Calculated properties

When mackinawite (FeS) (space group P4/nmm) is calculated with BEEF-vdW, the average volume per atom is 19 Å³/atom. Experiment gives FeS (P4/nmm) a volume of 16.98 Å³/atom (diffraction).
When BaMnO$_{2}$Br (space group Cmcm) (at 600 K) is calculated with r2SCAN+U, the κ$_{lat}$ is 2.4 W/mK, the isotopically pure κ$_{ph}$ is 2.4 W/mK, the lattice thermal conductivity κ$_{L}$ for 100 nm grains is 2.2 W/mK, the lattice contribution to the thermal diffusivity is 1.3 mm²/s, the constant-volume heat capacity is 1.78 MJ/(m³ K) and the anharmonic phonon line width in % of frequency (heat-capacity-weighted average) is 4.1.